Calculated properties

Within PET-OMat-S (machine-learned potential), ZnGeH₆ (Imma) is found to have a volume of 12.8 Å³/atom.
Within r2SCAN+rVV10, Ta₂Rb₃NCl₁₀ (I4/mmm) is found to have a volume of 28.1 Å³/atom.
Within PET-OMat-S+D3(BJ) (machine-learned potential), HfSiC₂ (P-4m2) (-2% uniaxial strain along [100]) is found to have a volume of 12.8 Å³/atom.
Within LDA, SnAg₂Au (P3m1) is found to have a volume of 18.3 Å³/atom.
Within GGA-PBE, antiperovskite InLa₃N (Pm-3m) is found to have a volume of 27.2 Å³/atom. In experiments on it, the volume is 26.96 Å³/atom (diffraction).
Within r2SCAN+rVV10, SbSiTe₃ (R-3) is found to have a volume of 32.4 Å³/atom.
Within r²SCAN, cubic trilithium bismuthide is found to have a volume of 18.6 Å³/atom.
Sc3PtCd5 (P-6) was studied in GGA-PBEsol, where its volume equals 20.1 Å³/atom.
KSbBF₇ (P3) was studied in GGA-PBE, where its volume equals 20.7 Å³/atom.
Within GGA-PBE, Ni₁₃Y₃B₂ (P6/mmm) is found to have a volume of 12.9 Å³/atom.
LiZnPS4 (I-4) (at 4.5 GPa) was studied in PET-MAD-S 1.6+D3(BJ) (machine-learned potential), where its volume equals 18.7 Å³/atom. Experiment gives LiZnPS4 (I-4) at ambient pressure a volume of 20.96 Å³/atom (diffraction).
SnSrN₂ (P6₃/mmc) was studied in r²SCAN, where its volume equals 14.3 Å³/atom.
TiSiN (I4₁md) was studied in GGA-PBEsol, where its volume equals 11.0 Å³/atom.
ZrTaNbN3 (Amm2) was studied in PET-OMat-S (machine-learned potential), where its volume equals 11.2 Å³/atom.
Within LDA, CuAl₂ (copper dialuminide) (P-3m1) is found to have a volume of 13.9 Å³/atom. As measured, CuAl2 (I4/mcm) has a volume of 14.96 Å³/atom (diffraction).
Within r²SCAN, ordered NiSn₀.₂₅Ge₀.₇₅ (Pm) is found to have a volume of 14.2 Å³/atom.